## hexagonal MoTe₂(0001) covered by CsO(013), lattice match 2
r²SCAN+rVV10 results
W_sep: 0.227 J/m²
minimum atom–atom distance between film and substrate: 3.67 angstrom
interface dipole potential step ΔV: -3.15 eV

## Sr₃GaRhO₆ (No. 167), 300 K
DFT (r2SCAN) results
phononic part of the thermal conductivity for heat flow along the crystallographic a axis: 2.8 W/(m·K)
lattice thermal conductivity along the b axis: 2.8 W/(m·K)
lattice thermal conductivity along the c axis: 4.4 W/(m·K)

## Zr₃NiO (No. 63), +1.5% equibiaxial strain in (010)
DFT-PBEsol results
lowest optical phonon frequency at Γ (imaginary shown as negative): 90.09 1/cm

## Ce₄Mn₄O₁₁ (No. 6)
r²SCAN+U results
ρ_calc: 6.36 g/cm^3
energy relative to competing phases: 93 meV/atom

## RbSmTe2 (R-3m)
r²SCAN+rVV10 and r²SCAN results
frequency of the strongest IR mode: 105 1/cm
intensity of the strongest infrared line: 527 km/mol
infrared intensity sum: 635 km/mol
highest polar longitudinal optical phonon frequency: 162 1/cm

## ScHf3As4 (I4/mmm)
DFT (r2SCAN) results
spectral position of the reflectivity minimum: 670 nm
reflectance at the dip: 34 %

## L12 VPt₃
DFT (r2SCAN) results
ρ_calc: 17.83 g/cm^3
energy relative to competing phases: -22 meV/atom
atomisation energy per atom: 5.95 eV atom⁻¹
electronic DOS g(EF): 0.95 per eV per atom

## MgZrPt2Zn2 (P-3m1)
DFT (r2SCAN) results
resistivity–mean free path product along the worst axis: 12.1 ×10⁻¹⁶ Ω m²

## V₂Sn₃Se₁₀ (No. 164), P = 8 GPa
r²SCAN+D3(BJ) results
ΔV/V: -13.53 %

## NiSO₄ (221) (No. 63)
r²SCAN+U results
surface energy γ: 0.8 J/m²

## Mo₃Se₄ (No. 148)
r²SCAN, for the best-conducting or the mean polarisation results
remark: above a zero of ε1 at 0.82 eV that is too damped to count
lowest plasmon resonance energy (max-conductivity or avg. polarization): 22.34 eV

## C₁₃H₁₆N₂O₂S (No. 2)
r²SCAN+rVV10 results
average Bader volume of C: 9.1 Å³
average Bader volume of H: 6.1 Å³
average Bader volume of O: 17.4 Å³
average Bader volume of N: 13.1 Å³
average Bader volume of S: 30.3 Å³

## Ho₆Ni₁₃Ga₃ (No. 166)
DFT (r2SCAN) results
ρ_calc: 9.71 g/cm^3
energy relative to competing phases: 10 meV/atom
electronic DOS g(EF): 0.53 per eV per atom

## Na5Y4Si4O16F (I-4), holes
HSE06 with spin–orbit coupling results
remark: The holes are so heavy that they may hop rather than move in bands, which the calculation assumes
peak relaxation-time-normalized power factor at room temperature: 9.2 ×10¹⁰ W/(m K² s)
peak relaxation-time-normalized power factor at 600 K: 12 ×10¹⁰ W/(m K² s)
peak relaxation-time-normalized power factor at 900 K: 13 ×10¹⁰ W/(m K² s)

## MgAgAl (Amm2)
DFT (r2SCAN) results
real part of the dielectric constant at a wavelength of 633 nm: -24
imaginary relative permittivity (2nk) at 633 nm: 26

## Y₆Ga₂S (No. 14)
DFT (r2SCAN) results
shear modulus μ: 34.7 GPa
Young's modulus: 86.9 GPa
negative ratio of transverse to axial strain: 0.25
ρ_calc: 4.80 g/cm^3
bulk modulus: 58.5 GPa
AU: 0.32

## Co2MoGa (Fm-3m)
DFT (r2SCAN) results
D(EF): 0.67 per eV per atom

## Cs₂RbInP₂ (No. 72), antisite indium on the rubidium sublattice
r²SCAN+rVV10 with HSE06 band edges results
ZPL energy for electron capture by the +1 charge state: 1.11 eV
reorganization energy for electron capture by the q = +1 defect: 0.33 eV
⟨ħω⟩ (e⁻ capture, initial q = +1): 22 meV
lower bound on the electron–phonon coupling strength (Huang–Rhys S) for electron capture at defect charge +1: 15.3
configuration-coordinate crossing-point barrier for electron capture by the +1 charge state: 0.45 eV
luminescence band maximum for radiative capture of an electron by the defect with charge +1: 0.78 eV

## KNaMgH₄ (No. 63)
DFT (r2SCAN) results
splitting of the top two valence bands: 0.00 eV

## Ba₂PtZrO₆ (No. 225), antisite platinum on the zirconium sublattice
r²SCAN with HSE06 band edges results
remark: further charges may be stable
number of unpaired electrons in the +1 charge state: 1
number of unpaired electrons in the 0 charge state: 0.00
number of unpaired electrons in the -1 charge state: 1
number of unpaired electrons in the -2 charge state: 2
number of unpaired electrons in the -3 charge state: 1

## NbTa₂Mo (No. 225)
r²SCAN-L results
formation energy per atom: -0.1 eV atom⁻¹

## Ge₀.₉₀₆₂₅Sn₀.₀₉₃₇₅–ZnS₀.₅Se₀.₄₃₇₅Te₀.₀₆₂₅ heterointerface, strained to GaAs (110)
HSE06 with spin–orbit coupling results
valence-band offset (Ge₀.₉₀₆₂₅Sn₀.₀₉₃₇₅ minus ZnS₀.₅Se₀.₄₃₇₅Te₀.₀₆₂₅): 1.768 eV
theoretical band gap of Ge₀.₉₀₆₂₅Sn₀.₀₉₃₇₅: 0.366 eV
theoretical band gap of ZnS₀.₅Se₀.₄₃₇₅Te₀.₀₆₂₅: 2.313 eV

## Ac2Lu2Te5S (Cm)
DFT-PBEsol results
lowest optical phonon frequency at Γ (imaginary shown as negative): 39.45 1/cm

## HfCuGa (0001) (No. 194), terminated by half a plane of Hf over CuGa
DFT (r2SCAN) results
directionally averaged tensile surface stress: -0.2 N/m

## Zr₀.₃₇₅Hf₀.₆₂₅O₂ (No. 14), substitutionally disordered alloy
DFT (r2SCAN) results
formation energy per atom: -3.8 eV atom⁻¹

## TlPbRhF₆ (No. 163)
DFT (r2SCAN) results
nearest-neighbour bond length d(Rh–F): 1.99 angstrom
nearest-neighbour bond length d(Pb–F): 2.47 angstrom
nearest-neighbour bond length d(Tl–F): 2.75 angstrom

## BaCu(CO3)2 (P-1)
r²SCAN+U results
formation energy per atom: -1.9 eV atom⁻¹

## C₇H₇N₅O₂S (No. 2)
r²SCAN+rVV10 shifted to the HSE06 gap results
photon energy hν at the 1 per micron onset of direct absorption: 4.85 eV
theoretical absorption onset relative to the band gap: 0.07 eV
photon energy hν at the 10 per micron onset of direct absorption: 4.97 eV
absorption coefficient at 589 nm from direct transitions: 0.00 per μm
η_max of an ideal 0.5 μm thick solar cell (direct transitions only): 0.0 %

## YAg2In (Fm-3m)
DFT (r2SCAN) results
V/N: 21 Å³/atom
experiment: volume = 20.66 Å³/atom (diffraction)

## K2MoO2(PO4) (Fmm2)
r²SCAN+U results
theoretical energy gap: 2.6 eV

## Zr3AlB (Pm-3m)
DFT (r2SCAN) results
ρ_calc: 5.271 g/cm^3
average nearest-neighbor distance: 2.497 angstrom
lattice constant a: 4.612 angstrom
mean bond length at the B site for 6-fold coordination: 2.306 angstrom

## MgCu2-type SrAl₂
DFT (r2SCAN) results
absorptive part of the interband relative permittivity at 0.5 eV: 82
absorptive part of the interband relative permittivity at 0.75 eV: 39
absorptive part of the interband relative permittivity at 1 eV: 28
absorptive part of the interband relative permittivity at 1.25 eV: 16
absorptive part of the interband relative permittivity at 1.5 eV: 27
absorptive part of the interband relative permittivity at 2 eV: 15